Simulation summary

Tl2TiBr6 in #14
functional: r²SCAN+rVV10
cell volume per atom: 29.9 Å³ per atom

BaCdO2 in #62
functional: r2SCAN
cell volume per atom: 16.9 Å³ per atom
lab value: volume = 16.86 Å³/atom (diffraction)

C6H12N2PdS4 in #2
functional: PET-OMat-S+D3(BJ) (machine-learned potential)
remark: doubtful: it relaxed to a cell whose proportions differ from the given one's by over 8%
cell volume per atom: 11.1 Å³ per atom

TlCuFeF6 in #5
functional: r²SCAN+U
cell volume per atom: 16.4 Å³ per atom

Ba2Au3Ga5 in #72
functional: r2SCAN
cell volume per atom: 22.6 Å³ per atom

Sc2PdAu in #123
functional: PBEsol
cell volume per atom: 18.2 Å³ per atom

BaCu2In in #166
functional: PET-OMat-S (machine-learned potential)
cell volume per atom: 25.3 Å³ per atom

CsHF in #12, uniaxial [100] strain of +0.75%
functional: vdW-DF3-opt1
cell volume per atom: 21.7 Å³ per atom

TaNi3 in #194
functional: PBEsol
cell volume per atom: 11.9 Å³ per atom
lab value: TaNi3 (Pmmn): volume = 12.34 Å³/atom (diffraction)

Al4GaN5 in Immm, -2.4% biaxial strain in the (001) plane
functional: r²SCAN+D4
cell volume per atom: 8.1 Å³ per atom

Hf2Be2Tl in #65
functional: r2SCAN
cell volume per atom: 16.4 Å³ per atom

Li2UHf2Se6 in #12
functional: r2SCAN
cell volume per atom: 23.3 Å³ per atom

CsAsTe2 in #160
functional: TPSS
cell volume per atom: 36.2 Å³ per atom

VFeCoGa in #216, (001)-plane biaxial strain: +1.6%
functional: SevenNet-0 (machine-learned potential)
cell volume per atom: 11.9 Å³ per atom

BaCd2Si3O9 in #2
functional: r2SCAN
cell volume per atom: 13.0 Å³ per atom

Li2RuTeO6 in #34
functional: r2SCAN
cell volume per atom: 10.5 Å³ per atom

Al2SeSBrCl in Pm, 1 + 1 superlattice
functional: rev-vdW-DF2
cell volume per atom: 25.4 Å³ per atom

CaNi2Sn2O7 in #139
functional: HSE06
remark: not the ground state
cell volume per atom: 11.7 Å³ per atom

C8H12N2NiO4S in #26
functional: r²SCAN+rVV10
cell volume per atom: 8.7 Å³ per atom

ordered Ag2HfSe2.5S0.5 in #6
functional: PET-OMat-S (machine-learned potential)
cell volume per atom: 26.4 Å³ per atom

ordered Hf0.5Ti0.5SeTe in #10
functional: LDA
cell volume per atom: 24.0 Å³ per atom

Na3CmV2O8 in #14
functional: r2SCAN
cell volume per atom: 14.0 Å³ per atom

AgBiS2 in #141
functional: r2SCAN
cell volume per atom: 22.5 Å³ per atom
lab value: AgBiS2 (P-3m1): volume = 22.79 Å³/atom (diffraction)

MnIrO4 in I41md
functional: r²SCAN+U
cell volume per atom: 10.1 Å³ per atom